DFT results

compound, space group, system, functional, remark, result, measured
NiPd₂Cu₃, No. 123, -, r2SCAN, -, PDOS(EF) of nickel 3d orbitals per eV per atom of Ni 1.28; PDOS(EF) of palladium 4d orbitals per eV per atom of Pd 0.22; PDOS(EF) of copper 3d orbitals per eV per atom of Cu 0.18, -
TiGeO4, P21/c, "N on O's site, site 4e at 0.35 0.7 0.66", HSE06, -, (0/-) thermodynamic transition level above the valence band edge 1.71 eV; (0/-) thermodynamic transition level below the conduction band edge 1.52 eV, -
NbAl₁₂, No. 204, -, r2SCAN, -, PDOS(EF) of niobium 4d orbitals per eV per atom of Nb 1.83; PDOS(EF) of aluminum 3p orbitals per eV per atom of Al 0.34, -
K₂AgUCl₈, No. 10, -, r²SCAN+U shifted to the HSE06 gap, -, refractive index n for 589 nm light polarised at 42° to the c axis 1.70; RI at 589 nm (vibration direction 48° from a) 1.77; b-axis refractive index at 589 nm 2.63, -
NaInZrSe₃, No. 11, -, PET-OMat-S (machine-learned potential), -, lowest Γ-point phonon frequency excluding acoustic modes (imaginary reported as negative) 43.42 cm⁻¹, -
Pnma CaTiO₃(100) on F-43m ZnS(110), -, -, r²SCAN+rVV10, -, interfacial work of separation 1.11 J m⁻²; shortest film–substrate distance 2.01 Å; interfacial dipole -1.50 eV, -
"amorphous SiZrAlOxNy (Si:Zr:Al = 56:24:20, O:N = 50:50)", -, -, r²SCAN+rVV10, a learned potential made the glass, "κ_min (Cahill-Pohl, 300 K) 1.3 W/(m·K); Cahill–Pohl κ_min(T → ∞) 1.7 W/(m·K); longitudinal sound velocity 7.54 km/s; transverse sound velocity 4.18 km/s", -
CaTaO2N, Pmc21, -, HSE06, -, computed bandgap 2.68 eV, "CaTaO2N (orthorhombic perovskite, Pnma): band gap = 2.4 eV (powder, diffuse reflectance)"
CH3CsN2O, P212121, -, r²SCAN+rVV10, -, phonon cutoff frequency 3438 cm⁻¹; average phonon frequency 984 cm⁻¹; Debye temperature ΘD based on the mean phonon frequency ⟨ω⟩ 1888 K; width of the widest forbidden frequency range between phonon bands 1537 cm⁻¹; zero-point vibrational energy 183.1 meV/atom; specific isochoric heat capacity cv at T = 298 K 0.499 J/(g K), -
C4H6O2, Fdd2, at 2 GPa, HSEsol, -, computed smallest direct gap 6.271 eV, -
La₁₀Ga₅Br₄, No. 140, -, r²SCAN+rVV10, -, bulk modulus B 47 GPa, -
Sc3Co8Al, R3m, -, r2SCAN, -, maximum ρλ over the transport axes 14.4 ×10⁻¹⁶ Ω m²; charge-current spin polarization Pj 41 %, -
CuHg₂BS₄, No. 82, -, r2SCAN, signs depend on the cell's orientation, piezoelectric strain constant d14 -15.8 pC/N; piezoelectric strain constant d15 -0.3 pC/N; piezoelectric strain constant d31 -2.9 pC/N; piezoelectric strain constant d36 5.3 pC/N, -
K2Sn2S3, P21/c, -, G0W0@r²SCAN (with r²SCAN's spin-orbit coupling added), -, computed lowest direct G₀W₀ quasiparticle gap including SOC 3.16 eV; computed G0W0+SOC direct–fundamental gap difference 0.24 eV, -
Al₃GaN₂PAs, No. 8, -, r2SCAN, -, formation enthalpy -0.66 eV per atom, -
perovskite-type YRh₃B, No. 221, -, r2SCAN, -, atomic volume 14.6 A^3/atom, volume = 14.44 Å³/atom (diffraction)
La₂CoGaSb, No. 123, -, r²SCAN+rVV10, -, bare intraband plasma frequency ħω_p 3.73 eV; lowest unscreened intraband plasma energy over electric-field directions 3.53 eV; energy of the lowest-lying plasmon 13.12 eV; solar absorptivity of the opaque material 51 %; VLT (10 nm film) 26 %; hyperbolic window width 0.00 eV, -
Ca₂Zn₃In, No. 8, -, r2SCAN, -, Re(ε) at 633 nm -11; Im(ε) at 633 nm 24, -
Ca₃FeAlZr₂SiO₁₂, No. 122, -, r²SCAN+U, -, bulk modulus B 133 GPa, -
copper(II) oxide, No. 131, -, r²SCAN and PBEsol+U, -, maximum polar-mode LO frequency ωLO 597 cm⁻¹, -
Lu₃AgO₆, No. 2, -, r2SCAN, -, computed Eg^dir 1.25 eV, -
(10-1)-oriented Ga₈O₅(BO₄)(BO₃)₃ surface, No. 8, -, r2SCAN, -, surface energy 1.01 J m⁻², -
Li₄CaAs₂, No. 166, -, r2SCAN, -, electron mass m* in the basal (ab) plane 0.57 m_e; electron effective mass along the c axis 0.30 m_e, -
ZrMo₂N₃, No. 123, -, r²SCAN+rVV10, -, formation enthalpy -0.80 eV per atom, -
Ga₂Si₂O₇, No. 14, -, GW (G0W0@r²SCAN), -, computed bandgap 7.10 eV, -
ZrNiGe, No. 62, -, r²SCAN+SOC, "The undoped crystal's own electrons and holes change the coefficient by 10 μV/K or more up to 10²¹ per cm³ at 300 K, up to 10²¹ at 600 K and up to 10²¹ at 900 K, and the second set's often at heavier doping and lower temperature too. Those values, of which some even have their sign reversed, hang on the overlap, and on giving electrons and holes the same relaxation time. HSE06 gives these bands no gap", intrinsic conductivity per unit relaxation time (σ/τ) at T = 300 K 28 ×10¹⁸ per Ω m s; intrinsic conductivity per unit relaxation time (σ/τ) at T = 600 K 34 ×10¹⁸ per Ω m s; intrinsic conductivity per unit relaxation time (σ/τ) at T = 900 K 42 ×10¹⁸ per Ω m s, -
gallium(III) phosphide, -, S_P–N_P center, HSE06, -, total magnetization for charge state q = +1 0 Bohr magnetons, -
Zn₃Al₂S₅Se, No. 146, "(0001) biaxial strain, ε = -1.5%", MACE-MPA-0 (machine-learned potential), -, atomic volume 21.5 A^3/atom, -
rocksalt magnesium selenide, No. 225, at 300 kelvin, r2SCAN, -, median mean free path of heat-carrying phonons 85 nm; median group velocity of heat-carrying phonons 3.2 km/s; κ-weighted median phonon relaxation time 25 ps, -
VPt6Ga, P4/mmm, -, r2SCAN, -, size of the spin moment per vanadium atom with spin-orbit interaction included 1.36 Bohr magnetons, -
ZnYSn₂, No. 123, -, r2SCAN, -, atomic volume 23.2 A^3/atom, -
C2/m Ni3Sn4(001) on Pm-3m Mg3NF3(100), -, -, r²SCAN+rVV10, -, shortest film–substrate distance 2.32 Å; interfacial dipole 1.36 eV, -